Co2Al2Pb in P-3m1 by HSE -> D(E) averaged from about 0.2 eV below to about 0.2 eV above EF 0.429 states/eV per atom
rhombohedral K2Zr(BO3)2 in R-3m, #166, at 300 K by r²SCAN -> median free path ℓ of the phonons that carry heat 11 nm, median group velocity vg of the heat carriers 3.1 km s⁻¹, median lifetime of the phonons responsible for heat conduction 3.7 ps
glassy Ge0.2As0.45Se0.35 by r²SCAN+rVV10 (remark: a learned potential made the glass; this method failed its lab check; its conductivities tend to be low) -> Allen–Feldman thermal conductivity κAF at 300 K 0.171 W m-1 K-1, coefficient of thermal diffusivity at 300 K 0.119 mm²/s
Heusler Rh2HfAl by r²SCAN -> wavelength at the reflectance minimum 490 nm, R at the reflectance dip 29 %
stannite Cu2CdGeSe4 in I-42m by r²SCAN+rVV10 -> elongation of the crystal's equilibrium form 1, flatness of the equilibrium crystal shape 1.35, average surface energy of the equilibrium crystal shape 0.573 J m⁻², E_f of a 5 nm nanoparticle -0.296 eV/atom, Wadell sphericity of the Wulff polyhedron 0.94
triclinic cerium titanium oxide (CeTi2O5) in P-1, #2 by r²SCAN+U -> VB1–VB2 splitting in the spin channel of the VBM 0.26 eV
SnHgS2 in P3m1, Bi substituting for S (site 1 of 2), 1 in 18 by DFT-LDA (remark: doubtful) -> M_tot per cell 0.002 μ_B, maximum site-projected spin moment 0.000 μ_B
hexagonal lanthanum iridium germanide (LaIr6Ge4) in P-6m2, #187 by r²SCAN -> ε2^inter(0.5 eV) 35, ε2^inter(0.75 eV) 36, ε2^inter(1 eV) 28, ε2^inter(1.25 eV) 26, ε2^inter(1.5 eV) 19, ε2^inter(2 eV) 21
orthorhombic barium magnesium bismuth antimonide (Ba2MgBiSb) in Cmc2_1, #36, point defect La_Ba, site 4a at 0 0.03 0 by DD-RSH-CAM (remark: further charges may be stable) -> (+/0) charge transition level above the VBM 1.23 eV, (+/0) charge transition level below the CBM 0.02 eV
α-GeTe in R3m, Si on Te's site by DD-RSH-CAM (remark: further charges may be stable) -> (0/-) charge transition level above the VBM 0.00 eV, (0/-) charge transition level below the CBM 0.56 eV, (-/2-) charge transition level above the VBM 0.00 eV, (-/2-) charge transition level below the CBM 0.56 eV
Mo2Ni6P3 in Pmmn by r²SCAN -> elastic stiffness constant C11 303 GPa, elastic stiffness constant C12 204 GPa, elastic stiffness constant C13 206 GPa, elastic stiffness constant C22 343 GPa, elastic stiffness constant C23 169 GPa, elastic stiffness constant C33 350 GPa
trigonal La-Pd-Au compound La2Pd6Au in P-3m1, #164 by r²SCAN -> 5d-projected local density of states at the Fermi level per eV per lanthanum atom 0.22, 4f-projected local density of states at the Fermi level per eV per lanthanum atom 0.025, 4d-projected local density of states at the Fermi level per eV per palladium atom 0.13, 5d-projected local density of states at the Fermi level per eV per gold atom 0.094
tetragonal ordered NiGa0.25Al0.75 in P4/mmm, #123 by r²SCAN -> 3d-projected local density of states at the Fermi level per eV per nickel atom 0.46, 4s-projected local density of states at the Fermi level per eV per gallium atom 0.048, 4p-projected local density of states at the Fermi level per eV per gallium atom 0.24, 3p-projected local density of states at the Fermi level per eV per aluminum atom 0.23
orthorhombic iron platinum in Pmma, #51 by r²SCAN -> n(Fe 3d) per atom summed over filled states 6.5, iron 3d band centre (filled states only, Fermi level at zero) -3.51 eV, n(Pt 5d) per atom summed over filled states 9.1, platinum 5d band centre (filled states only, Fermi level at zero) -3.79 eV
Li2PdNpO6 in R3 by r²SCAN -> me* 1.80 m₀
tetragonal Ca-Mg-Zn compound Ca5MgZn in P4/mmm, #123 by r²SCAN -> real part of the dielectric function at 633 nm -9.6, Im(ε) at 633 nm 6.8
tetragonal Ta-Ru compound TaRu3 in I4/mmm, #139 by SCAN+rVV10 -> D(E) averaged from about 0.2 eV below to about 0.2 eV above EF 0.949 states/eV per atom, average vF 4.786 10⁵ m/s
rhombohedral iron technetium oxide (FeTc3O12) in R3c, #161 by r²SCAN -> magnetic moment 0.0 μ_B/atom
Sc4C3 (110) [I-43d] on top of InP (110) [F-43m] by r²SCAN+rVV10 -> shortest interatomic distance across the interface 2.17 Å, interface dipole -1.27 eV
cubic ordered Ga0.75Al0.25P in P-43m, #215, point defect Ga_i by HSE (remark: further charges may be stable) -> zero-phonon transition energy for electron capture by the q = +2 defect 1.67 eV, reorganization energy for electron capture by the q = +2 defect 0.18 eV, peak emission energy Eem for electron capture at charge +2 (if radiative) 1.49 eV, PL FWHM (300 K, electron capture, initial charge +2) 0.24 eV
cubic Sr-Ag-Bi compound Sr2AgBi (110) surface in Fm-3m, #225, 14.0 Å film by HSE -> computed Eg 0.0 eV
rhombohedral lanthanum hafnium nitride (LaHfN2) in R-3m, #166 by r²SCAN -> average QTAIM charge of La 1.45 e, average QTAIM charge of Hf 2.30 e, average QTAIM charge of N -1.87 e
Sr2AuTe in R-3m, (10-11) surface by r²SCAN+rVV10 -> work function φ 2.9 eV
triclinic Ti-Ta-Mo compound Ti4Ta2Mo in P-1, #2 by r²SCAN -> spectral extent of optical hyperbolicity 0.00 eV, average interband contribution to Im(ε) in the 800–2500 nm range 54
tetragonal CsNi(CN)2Cl in I4/mmm, #139 by r²SCAN -> G 15.9 GPa, elastic modulus 41.4 GPa, Poisson's ratio (μ) 0.31, density ρ 3.32 g/cm3, bulk modulus (K) 25.7 GPa, elastic anisotropy index Aᵁ 6.0
Fe8Co2Si in C2/m by r²SCAN -> D(EF) 0.46 per eV per atom
K2TeSe3 in P21/c by derived from AMSET without the carriers' screening of phonons (r²SCAN's bands fitted to HSE06's, with spin-orbit coupling), and from the phonons' Boltzmann equation (r²SCAN+rVV10) -> figure of merit zT at 600 K and optimal hole doping, with κl scaled from its 300 K value 0.0342
tetragonal Cs2NbI4Br2 in I4/mmm, #139 by r²SCAN+rVV10 -> average QTAIM charge of Cs 0.83 e, average QTAIM charge of Nb 1.79 e, average QTAIM charge of I -0.58 e, average QTAIM charge of Br -0.58 e
Cu2HgO4 in I41/a by Meep, on r²SCAN with the gap of HSE06 -> WGP ER (λ = 365 nm) 30.7 dB, pass-axis transmittance of the wire grid at 365 nm 64 %
tetragonal Nb5Ge3 by revPBE+D3 -> unit cell dimension a 10.058 Å, unit-cell parameter c 5.053 Å [lab value: a = 10.165, c = 5.135 Å (tetragonal, X-ray diffraction)]
4H-metallic silver, +1% biaxial strain in the (0001) plane by HSE -> average volume per atom 18 Å^3/atom [lab value: unstrained Ag (P63/mmc): volume = 18.04 Å³/atom (diffraction)]
Pt2GaGeSe8 in C2/m by r²SCAN+D4 -> heat of formation -0.4 eV/atom